Formula & Space group & System & Theory & Remark & Result & experiment \\
\hline
delafossite LaCuO$_2$ & R$\bar{3}$m, rhombohedral & - & DFT (LDA) & - & lowest optical phonon frequency at Γ (imaginary shown as negative) 116.2 1/cm & - \\
BiSbSe$_3$ & R3m, rhombohedral & - & PBE+D3(BJ) & - & lowest optical phonon frequency at Γ (imaginary shown as negative) 48.44 1/cm & - \\
hexagonal diamond elemental silicon & - & ε_[11$\bar{2}$0] = +1.6%, uniaxial & DFT (PBEsol) & - & lowest optical phonon frequency at Γ (imaginary shown as negative) 93.91 1/cm & - \\
Na$_2$CuO$_2$ & I4/mmm, tetragonal & - & SevenNet-l3i5 (machine-learned potential) & - & lowest optical phonon frequency at Γ (imaginary shown as negative) 122.1 1/cm & - \\
SnSiO4 & I-4 & - & DFT (PBEsol) & - & lowest optical phonon frequency at Γ (imaginary shown as negative) 119.9 1/cm & - \\
sodium azide & R$\bar{3}$m, rhombohedral & - & DFT (LDA) & - & lowest optical phonon frequency at Γ (imaginary shown as negative) 141.5 1/cm & - \\
tetragonal Ca2N2Pb & I4/mmm, no. 139 & - & PET-OMat-S (machine-learned potential) & - & lowest optical phonon frequency at Γ (imaginary shown as negative) -52.13 1/cm & - \\
VWSi & F-43m & - & DFT (PBEsol) & - & lowest optical phonon frequency at Γ (imaginary shown as negative) 216.7 1/cm & - \\
TiCuAl$_2$ & P4/mmm, tetragonal & - & MACE-MPA-0 (machine-learned potential) & - & lowest optical phonon frequency at Γ (imaginary shown as negative) 150.2 1/cm & - \\
GaYN$_2$ & P$\bar{4}$m2, tetragonal & - & DFT (PBE) & - & lowest optical phonon frequency at Γ (imaginary shown as negative) 160.7 1/cm & - \\
fluorite calcium difluoride & - & - & DFT (PBEsol) & - & lowest optical phonon frequency at Γ (imaginary shown as negative) 254.0 1/cm; average lattice thermal conductivity at 300 K 9.668 W m-1 K-1; average κ$_L$ at 300 K (isotopically pure) 9.715 W m-1 K-1 & thermal conductivity = 9.71 W/(m K) (fluorite) \\
indium(II) telluride & Pnnm, orthorhombic & - & WC & - & lowest optical phonon frequency at Γ (imaginary shown as negative) 22.95 1/cm & - \\
α-ditantalum carbide & - & - & rev-vdW-DF2 & - & lowest optical phonon frequency at Γ (imaginary shown as negative) 126.2 1/cm & - \\
Sr$_2$CdInBi$_4$ & I$\bar{4}$m2, tetragonal & - & PET-OMAD-S (machine-learned potential) & - & lowest optical phonon frequency at Γ (imaginary shown as negative) 30.20 1/cm & - \\
germanium(II) selenide & - & nanosheet, isotropic in-plane strain of +2.25% & DFT (LDA) & - & lowest optical phonon frequency at Γ (imaginary shown as negative) 21.27 1/cm & - \\
hexagonal InGaO3 & P63/mmc & -0.8% uniaxial strain along [0001] & PET-OMat-S (machine-learned potential) & - & lowest optical phonon frequency at Γ (imaginary shown as negative) 81.87 1/cm; average lattice thermal conductivity at 300 K 16.93 W m-1 K-1; lattice thermal conductivity κ$_⊥$ (normal to c) at 300 K 17.87 W m-1 K-1; c-axis lattice thermal conductivity at 300 K 15.06 W m-1 K-1; average κ$_L$ at 300 K (isotopically pure) 17.00 W m-1 K-1 & - \\
calcium thioaluminate & I$\bar{4}$, tetragonal & - & PET-OMat-S (machine-learned potential) & doubtful: it relaxed to a cell whose proportions differ from the given one's by over 8% & lowest optical phonon frequency at Γ (imaginary shown as negative) 90.12 1/cm & - \\
RuIrCuAg & P4mm, tetragonal & - & DFT (PBEsol) & - & lowest optical phonon frequency at Γ (imaginary shown as negative) 96.93 1/cm; ρ$_{ph}$(300 K) in the ab plane 6.770 uOhm cm; phonon resistivity ρ$_{ph}$ parallel to c at T = 300 K 12.60 uOhm cm; electron-phonon coupling strength λ 0.179; electronic mean free path at T = 300 K 13.50 nm & - \\
CdZnS$_2$ & P$\bar{4}$m2, tetragonal & at 0.5 gigapascals & DFT (PBEsol) & - & lowest optical phonon frequency at Γ (imaginary shown as negative) 60.87 1/cm; average lattice thermal conductivity at 300 K 14.20 W m-1 K-1; lattice thermal conductivity κ$_⊥$ (normal to c) at 300 K 14.58 W m-1 K-1; c-axis lattice thermal conductivity at 300 K 13.44 W m-1 K-1; average κ$_L$ at 300 K (isotopically pure) 15.17 W m-1 K-1 & - \\
calcite-type magnesium carbonate & - & biaxially strained by +1.6% in the (10$\bar{1}$0) plane & DFT (PBEsol) & - & lowest optical phonon frequency at Γ (imaginary shown as negative) 200.5 1/cm; average lattice thermal conductivity at 300 K 13.15 W m-1 K-1; lattice thermal conductivity κ$_⊥$ (normal to c) at 300 K 13.31 W m-1 K-1; c-axis lattice thermal conductivity at 300 K 12.83 W m-1 K-1; average κ$_L$ at 300 K (isotopically pure) 13.43 W m-1 K-1 & MgCO3 (R-3c): thermal conductivity = 7.95 W/(m K) (polycrystal, 99% dense, 308 K, measured on a machined disk); unstrained MgCO3 (magnesite, R-3c): thermal conductivity = 5.83 W/(m K), thermal conductivity = 5.83 W/(m K) (polycrystal, 298 K) \\
antifluorite dilithium sulfide & - & +3% biaxial strain parallel to (110), zero out-of-plane strain & PET-MAD-S 1.6 (machine-learned potential) & - & lowest optical phonon frequency at Γ (imaginary shown as negative) 276.5 1/cm & - \\
FeCo4 & I4/mmm & - & MACE-MPA-0 (machine-learned potential) & - & lowest optical phonon frequency at Γ (imaginary shown as negative) 116.5 1/cm & - \\
titanium(IV) oxide & Fd$\bar{3}$m, cubic & +2.25% biaxial strain parallel to (001), zero out-of-plane strain & DFT (LDA) & - & lowest optical phonon frequency at Γ (imaginary shown as negative) 120.5 1/cm; relative permittivity ε$_r$ (electronic contribution, averaged over directions) 3.287; directionally averaged long-wavelength refractive index 1.813; birefringence n$_∥$ − n$_⊥$ relative to the optic axis -0.022 & unstrained TiO2 (anatase, I41/amd): refractive index = 2.52 (powder, pigment); unstrained TiO2 (rutile, P42/mnm): electronic permittivity = 7 (single crystal, direction not clearly stated), size of the birefringence = 0.287 (mean value) \\
titanium dicarbide & P6/mmm, hexagonal & - & PET-OMat-S (machine-learned potential) & doubtful: it relaxed to a cell whose proportions differ from the given one's by over 8% & lowest optical phonon frequency at Γ (imaginary shown as negative) -442.9 1/cm & - \\